Values from experiment

Researchers measured Pd (fcc, Fm-3m, 4 atoms per cell) and found that its volume of the conventional unit cell is 59.09 Å³. When Cu6Zn3As4S12 (nowackiite, R3, hexagonal axes, 75 atoms per cell, single crystal) is measured, the volume of the conventional unit cell is 1434 Å³. When InAs (F-43m, 8 atoms per cell, diffraction) is measured, the volume of the conventional unit cell is 222.3 Å³. When Tm3Ni6Al2 (Ce3Ni6Si2 type, Im-3m, 44 atoms per cell) is measured, the volume of the conventional unit cell is 695.5 Å³. When Eu7Cu44As23 (Fm-3m, 296 atoms per cell, 293 K, diffraction) is measured, the volume of the conventional unit cell is 4615 Å³. Researchers measured AgAlO2 (2H, P63/mmc, Z = 2, single crystal, X-ray diffraction) and found that its volume of the conventional unit cell is 88.75 Å³. Researchers measured SiC (R3m, hexagonal axes, 48 atoms per cell, diffraction) and found that its volume of the conventional unit cell is 497.6 Å³. When BaPdSm2O5 (P4/mbm, 18 atoms per cell) is measured, the volume of the conventional unit cell is 261.3 Å³. Researchers measured MoP3Pb2O11 (P21/c, 68 atoms per cell, 294 K, diffraction) and found that its volume of the conventional unit cell is 911 Å³. When H7C5NCl2O2 (P21/c, 68 atoms per cell, 173 K, diffraction) is measured, the volume of the conventional unit cell is 770.4 Å³. Researchers measured Rh2Se9Cl6 (I41/a, Z = 8, 297 K, diffraction) and found that its volume of the conventional unit cell is 3531 Å³. Researchers measured CuSnH12N2O6 (P-1, 22 atoms per cell, diffraction) and found that its volume of the conventional unit cell is 173.3 Å³.